Calculated properties

Crystal	Symmetry	Case	observed	Functional	Remark	Result
InNbTi2	Cmmm	-	-	PBEsol	-	volume 18 Å³/atom
BaBr6Cs3Rb2	C2/m	-	-	r2SCAN+rVV10	-	electrons per atom (filled shells, Cs 5p) 6.0; band centre from the Fermi level (filled shells, Cs 5p) -11.53 eV; electrons per atom (filled shells, Rb 4p) 6.0; band centre from the Fermi level (filled shells, Rb 4p) -13.90 eV; electrons per atom (filled shells, Ba 5p) 5.8; band centre from the Fermi level (filled shells, Ba 5p) -15.93 eV
Ce2Cl12In5	C2/m	-	-	r2SCAN+U	-	volume 29 Å³/atom
Rb2AuBr	R-3m	-	-	GAM	-	lowest optical phonon at the zone centre (negative if imaginary) 44.95 cm⁻¹; mean electronic relative permittivity 3.004; long-wavelength refractive index (mean over directions) 1.733; birefringence (extraordinary less ordinary index) -0.039
Al3P5Sb2	I-4m2	at 3 GPa	-	LDA	-	lowest optical phonon at the zone centre (negative if imaginary) -42.26 cm⁻¹
SrAl2S4 (strontium thioaluminate)	I422	+1.6% biaxial strain in the (110) plane	-	LDA	-	energy relative to the unstrained cell 3.464 meV/atom; mean in-plane stress, positive in tension 1.610 GPa
Cu2Pt2Zn	R-3m	-	-	r2SCAN	-	volume 14 Å³/atom
monoclinic barium bismuthate	C2/m	+2% biaxial strain in the (001) plane	unstrained BaBiO3 (C2/m): volume 16.51 Å³/atom (diffraction)	SevenNet-l3i5 (machine-learned potential)	-	volume 18 Å³/atom
Cu3Y2	Cmcm	-	-	r2SCAN	-	resistivity times mean free path along worst axis 27.4 ×10⁻¹⁶ Ω m²
CoO6RhSr3	C2/c	-	-	r2SCAN+U shifted to the HSE06 gap	-	refractive index at 589 nm (at 26° from c) 1.59; refractive index at 589 nm (along b) 1.85; refractive index at 589 nm (at 30° from a) 2.82
Ca9O2F14	P-3	-	-	r2SCAN	-	electron mass (in the ab plane) 0.62 m_e; electron mass (along c) 0.64 m_e
Mg5PdSn	P4/mmm	-	-	PBEsol	-	lowest optical phonon at the zone centre (negative if imaginary) 97.46 cm⁻¹
ZrGeO4 (zirconium germanate)	I41/a	tungsten substituting for zirconium (WZr), 1 in 4	-	HSE06	doubtful: the run may have ended in a false, metastable or unconverged electronic or spin state	calculated widest gap near the Fermi level 2.236 eV; calculated gap between filled and empty levels 2.232 eV; net spin moment of the cell 2 μB; largest spin moment on one atom 1.237 μB
Cr2Ti	Fd-3m	-	-	PBEsol+DMFT	-	largest lasting moment of a d shell in the paramagnet 0.108 μB; largest instantaneous moment of a d shell 1.993 μB
type-II clathrate germanium	-	-	Ge (diamond, Fd-3m): zone-centre LO phonon 300 cm⁻¹ (degenerate with TO)	r2SCAN	-	strongest infrared line 156 cm-1; strongest infrared line's intensity 0.27 km/mol; total infrared intensity 0.50 km/mol; highest polar longitudinal frequency 281 cm-1
F2O3Te2	P-1	native oxygen interstitial (O_i)	-	r2SCAN+rVV10 with HSE06 band edges	-	unpaired electrons (charge +2) 0.00; unpaired electrons (charge 0) 0.00; unpaired electrons (charge -1) 1; unpaired electrons (charge -2) 0.00
NaPd4Sr	F-43m	-	-	r2SCAN	-	volume 19 Å³/atom
Ti2Pd3Pt3	P63/mmc	-	-	r2SCAN	-	resistivity times mean free path along worst axis 45.0 ×10⁻¹⁶ Ω m²
CaMn4O8	C2/m	-	-	r2SCAN+U	-	mean Bader charge (Ca) 1.66 e; mean Bader charge (Mn) 1.90 e; mean Bader charge (O) -1.16 e
TlAu2GaS4	I-4	-	-	HSE06 with spin-orbit coupling	-	band gap by HSE06 with spin-orbit coupling 0.07 eV; inversion energy by HSE06 (negative if inverted) 0.07 eV; topological band gap by HSE06 0.00 eV
AgMg14Sn	P4/mmm	-	-	r2SCAN	-	resistivity times mean free path along worst axis 12.8 ×10⁻¹⁶ Ω m²
L12 InLa3	-	-	-	r2SCAN	-	colour CIELAB (L*) 85; colour CIELAB (a*) -2; colour CIELAB (b*) 3; colour CIELAB (C*) 3
RhZr3	Cmcm	-	-	r2SCAN	-	energy of formation -0.4 eV/atom
rhombohedral tricalcium silicate	R3m	calcium monovacancy (VCa), site 9b at 0.17 0.83 0.78	-	HSE06	The perfect crystal gains by a distortion that a defect or a carrier set off in another calculation, so it is probably unstable at 0 K, and these numbers are for the undistorted form	transition level above valence band (-1/-2) 1.38 eV; transition level below conduction band (-1/-2) 3.44 eV
Nb2TaTi	P4/mmm	-	-	r2SCAN	-	states at the Fermi level 1.61 per eV per atom
Ag5Pd5Sn2	Pmm2	Pmm2 order with 17% unlike pairs	-	WC	doubtful: it includes the strain energy of another functional's geometry	energy relative to the Pmmm order with 67% unlike pairs 9.784 meV/atom
Fe2IrNi	Pmmm	-	-	r2SCAN	-	interband ε2 (0.5 eV) 53; interband ε2 (0.75 eV) 30; interband ε2 (1 eV) 33; interband ε2 (1.25 eV) 40; interband ε2 (1.5 eV) 43; interband ε2 (2 eV) 46
GaIn3SSe3	Cm	+1.5% uniaxial strain along [001], other dimensions held	-	r2SCAN+D3(BJ)	-	lowest optical phonon at the zone centre (negative if imaginary) 44.39 cm⁻¹
LaO6Y3	Ia-3	-	-	r2SCAN	-	electrons per atom (filled shells, La 5d) 1.2; band centre from the valence band top (filled shells, La 5d) -2.00 eV; electrons per atom (filled shells, La 4f) 0.3; band centre from the valence band top (filled shells, La 4f) -0.89 eV; electrons per atom (filled shells, Y 4d) 1.2; band centre from the valence band top (filled shells, Y 4d) -1.89 eV
Lu2O6Sr3	I4/mmm	electron transport	-	HSE06 with spin–orbit coupling	-	highest power factor over relaxation time (300 K) 4.3 ×10¹⁰ W/(m K² s); highest power factor over relaxation time (600 K) 13 ×10¹⁰ W/(m K² s); highest power factor over relaxation time (900 K) 25 ×10¹⁰ W/(m K² s)
AsAu2PRb4	Amm2	-	-	r2SCAN+rVV10	-	energy of formation -0.6 eV/atom
Sr9As16Te9	Pmn21	-	-	r2SCAN+rVV10	-	bulk modulus 34 GPa